Calculated properties

At the DFT-HSE06 level, Ba₂V₃(PF₆)F₁₈ (space group R32) shows a magnetization M of 0.00 μ_B/atom. According to r2SCAN+U, MnAs₃O₉ (space group C222₁) has a magnetization M of 0.00 μ_B/atom. According to DFT-r2SCAN, Ce₂Pt₈P (space group Amm2) has a magnetization M of 0.17 μ_B/atom. At the DFT-r2SCAN level, TiFe3C (space group Pm-3m) shows a magnetization M of 0.35 μ_B/atom. At the DFT-r2SCAN level, FePt₄CuGa₂ (space group P4/mmm) shows a magnetization M of 0.44 μ_B/atom. At the DFT-r2SCAN level, YAlGe (space group Cmcm) shows a magnetization M of 0.00 μ_B/atom. According to DFT-r2SCAN, V2O5 (space group Ama2) has a magnetization M of 0.00 μ_B/atom. According to r2SCAN+U, KNi2CoO6 (space group Cmcm) has a magnetization M of 0.00 μ_B/atom. According to r2SCAN+rVV10, GdNi (space group Cmcm) has a magnetization M of 3.72 μ_B/atom. When it is measured, the saturation moment per atom is 3.6 μB (orthorhombic CrB type, earlier magnetization measurement). At the DFT-r2SCAN level, Co₈Sn (space group I4/mmm) shows a magnetization M of 1.58 μ_B/atom. At the DFT-r2SCAN level, Y2ZrBi2Se (space group P63/mmc) (remark: the magnetic order is undecided) shows a magnetization M of 0.15 μ_B/atom. According to DFT-PBEsol, Li3ErBi2 (space group P-3m1) has a magnetization M of 0.43 μ_B/atom. At the DFT-r2SCAN level, La₆GaSn₂ (space group P6̄2m) shows a magnetization M of 0.56 μ_B/atom. According to DFT-r2SCAN, CrNiAs (space group Pnma) has a magnetization M of 1.02 μ_B/atom. As measured, CrNiAs (P-62m) has a saturation moment per atom of 0.3713 μB (powder, 4.2 K, SQUID magnetometry). At the r2SCAN+U level, TlBi₂NiO₆ (space group R3) shows a magnetization M of 0.30 μ_B/atom. According to DFT (LDA), spinel CdCr2O4 (space group Fd-3m) (remark: in its own antiferromagnetic order) has a magnetization M of 0.00 μ_B/atom.